DFT results

According to PET-OMAD-S (machine-learned potential), CaAgTeF [P4/nmm] has a volume of 20.1 Å³/atom.
According to r²SCAN, defect chalcopyrite mercury gallium telluride [I-4] has a volume of 32.7 Å³/atom.
At the PBE level, Cs2TlAlF6 [Fm-3m] shows a volume of 19.6 Å³/atom.
At the r²SCAN level, γ-TiCu [P4/nmm] shows a volume of 14.1 Å³/atom. In the lab, it shows a volume of 14.22 Å³/atom (diffraction).
According to PBE, Ag2HgSnS4 [I-42m] has a volume of 25.4 Å³/atom.
At the r2SCAN+rVV10 level, SrNiPdAs2 [I4/mmm] shows a volume of 18.1 Å³/atom.
At the r2SCAN+U level, iron(II) niobate [P1] shows a volume of 11.4 Å³/atom. Measurements on FeNb2O6 (Pbcn) find a volume of 11.47 Å³/atom (diffraction).
According to r²SCAN, NiCo2FeSe4 [I-42m] has a volume of 20.4 Å³/atom.